Simulation summary

crystal	symmetry	case	theory	remark	result	lab value
Au3Ga7La	R-3c, #167	-	DFT-r2SCAN	-	number of electrons in occupied 4s states per Ga atom 1.2; normalized first moment of the occupied Ga 4s projected density of states about EF -6.20 eV; number of electrons in occupied 4p states per Ga atom 2.1; normalized first moment of the occupied Ga 4p projected density of states about EF -3.69 eV	-
Al2As5Ga3	I-4m2, #119	+1.5% [100] uniaxial strain	DFT-PBEsol	-	mean atomic volume 23 Å³ per atom	-
Nb9O25W	C2, #5	-	r2SCAN+U	-	bulk modulus −V(∂P/∂V) 162 GPa	-
Cu8GeZn2	C2/m, #12	-	DFT-r2SCAN	-	compression modulus 146 GPa	-
PbSb2Te4	R-3m, #166	free holes	HSE06 + SOC	-	600 K Seebeck coefficient when doped to 1e+18 carriers per cubic centimeter 85 uV/K; 600 K Seebeck coefficient when doped to 1e+19 carriers per cubic centimeter 271 uV/K; 600 K Seebeck coefficient when doped to 1e+20 carriers per cubic centimeter 171 uV/K; 600 K Seebeck coefficient when doped to 1e+21 carriers per cubic centimeter 60 uV/K	-
CaO	-	structure relaxed at the r²SCAN level	QSGW	-	calculated direct band gap 8.51 eV	smallest direct gap 6.88 eV (NaCl structure, 2 K, at X)
RbI(100)/Ba2ZnSb2(010) junction	-	-	r2SCAN+rVV10 with HSE06 band edges	-	VBO (film − the substrate) -3.25 eV; CBO (film − the substrate) 0.744 eV	-
Ti3SiC2 contact on Cd2SeTe(001)	-	-	DFT-r2SCAN	-	interface energy E_int -1.16 J/m^2	-
Mg3SeTe5Zn3	Cm, #8	-	rVV10	-	mean atomic volume 30 Å³ per atom	-
C4H18CaCl2O8	C2/c, #15	-	r2SCAN+rVV10	-	G 9.1 GPa; Young's modulus E 24.0 GPa; transverse contraction ratio 0.32; density 1.70 g/cc; bulk modulus −V(∂P/∂V) 19.9 GPa; universal elastic anisotropy (AU) 1.6	-
GeLa2P3Pt4	P-4m2, #115	-	DFT-r2SCAN	-	Vzz(La) -1.96 ×10²¹ V/m²; EFG asymmetry (La) 0.38; La quadrupolar coupling constant CQ (absolute value) 9.74 MHz; highest La NQR frequency 2.06 MHz; Vzz(Ge) -9.19 ×10²¹ V/m²; EFG asymmetry (Ge) 0.00	-
Pt2Y4Zn	R-3m, #166	-	DFT-r2SCAN	-	Vzz(Zn) 0.06 ×10²¹ V/m²; EFG asymmetry (Zn) 0.00; Zn quadrupolar coupling constant CQ (absolute value) 0.167 MHz; highest Zn NQR frequency 0.050 MHz	-
La2N6SrTa2	I4/mmm, #139	-	DFT-HSE06	-	calculated energy gap 0.8 eV	-
Y4NiCr3O12	P-1	-	DFT-HSE06	-	largest absolute integrated magnetization in any Cr atomic sphere 2.42 Bohr magnetons; largest absolute integrated magnetization in any Ni atomic sphere 1.68 Bohr magnetons	-
amorphous Hf43Al32Ti25 oxide	-	-	DFT-r2SCAN	a learned potential made the glass	ε(0) 18.098	-
Ba6O2Rh	C2/m, #12	-	r2SCAN+rVV10	metallic, and in good metals electrons carry most of the heat	Pugh ratio (K/G) 1.75; longitudinal wave velocity 2.16 km s⁻¹; sound velocity vT (shear mode) 1.23 km s⁻¹; Debye sound velocity vD 1.37 km s⁻¹; θ_Debye 116 K; glass limit of κ_lat 0.21 W/(m·K)	-
P2W	C2/m, #12	-	DFT-PBEsol	-	compression modulus 207 GPa	P2W (Cmc21): bulk modulus 234 GPa (equation-of-state fit to compression data)
Ag2O3Si	P2_12_12_1, #19	-	DFT-r2SCAN	-	density 6.01 g/cc; E_hull (compound itself excluded from the hull) 13 meV per atom; cohesive energy of the solid 4.71 eV per atom	density 6070 kg/m³, or 6.07 g/cm³ (orthorhombic)
Cu2Ga2Pt	C2/m, #12	-	DFT-r2SCAN	-	average Bader volume of Pt 19.5 Å^3; average Bader volume of Cu 11.7 Å^3; average Bader volume of Ga 12.3 Å^3	-
Ba2FeO6Ta	Fm-3m, #225	ordering with P4/mmm symmetry, 100% of pairs unlike	mBEEF	not the ground state	maximum atom-resolved spin moment 4.140 Bohr magnetons	-
Al3CoFe	R3m, #160	-	DFT-r2SCAN	-	density 5.17 g/cc; E_hull (compound itself excluded from the hull) 75 meV per atom; cohesive energy of the solid 4.32 eV per atom; N(EF) 0.26 per eV per atom	-
Sr8As5Cl	I-4	-	r2SCAN+rVV10 shifted to the HSE06 gap	-	long-wavelength index of refraction 2.72; electronic part of the relative permittivity (εel) 7.37; n(589 nm) 3.33; Δn (long-wavelength limit) 0.054; birefringence Δn at 589 nm 0.215; E_onset (direct absorption, α = 1/μm) 1.99 eV	-
rock-salt AgCl	-	-	DFT-HSE06	-	calculated energy gap 2.4 eV	band gap 3.2 eV (298 K)
PRuTi	Pnma, #62	-	DFT-r2SCAN	-	mean imaginary dielectric constant ε₂ due to interband transitions at wavelengths of 800 to 2500 nm 27	-